Ca4 Hf3 O10 (I4/mmm, tetragonal) / PBE0 / calculated minimum direct band gap: 6.302 eV
Br1 Ni1 Se1 (C2/m, monoclinic) / hybrid DFT (HSE06) / calculated minimum direct band gap: 0.799 eV
Sr2GeO4 (I4/mmm) / DFT (PBEsol) / calculated minimum direct band gap: 3.287 eV
tetragonal rutile tin(IV) oxide, shear strain of +1.5% between the [100] and [001] directions / r2SCAN+rVV10 / calculated minimum direct band gap: 1.761 eV [lab value: unstrained SnO2 (P42/mnm): band gap = 3.5 eV (approximate)]
MoSTe (R3m) / r2SCAN+rVV10 / calculated minimum direct band gap: 1.500 eV
C1 N2 O2 Y2 (P-3m1, trigonal), +1.5% biaxial strain parallel to (0001) / DD-RSH-CAM / calculated minimum direct band gap: 6.095 eV
Al2 In1 P3 (P3m1, trigonal), at 1 gigapascals / DFT (r2SCAN) / calculated minimum direct band gap: 2.505 eV
indium orthovanadate-III, ε_[100] = +0.8%, uniaxial / DD-r2SCANH / calculated minimum direct band gap: 5.855 eV
Ge1 Na1 P1 (P63mc, hexagonal) / GW (G0W0 from HSE06) / calculated minimum direct band gap: 2.374 eV
Al3 As2 P1 (P63mc, hexagonal), ε_[1-100] = -2%, uniaxial / DFT (PBEsol) / calculated minimum direct band gap: 1.768 eV
Ba2 S3 Zn1 (Pnma, orthorhombic), +0.8% biaxial strain parallel to (001) / GW (G0W0 from r2SCAN) / calculated minimum direct band gap: 3.252 eV [lab value: unstrained Ba2 S3 Zn1 (Pnma): band gap = 3.18 eV (powder, optical absorption spectrum)]
Ge2 O6 Sn3 Zn1 (P4mm, tetragonal) / hybrid DFT (HSE06) / calculated minimum direct band gap: 1.672 eV / directionally averaged hole effective mass (harmonic mean): 1.319 m_e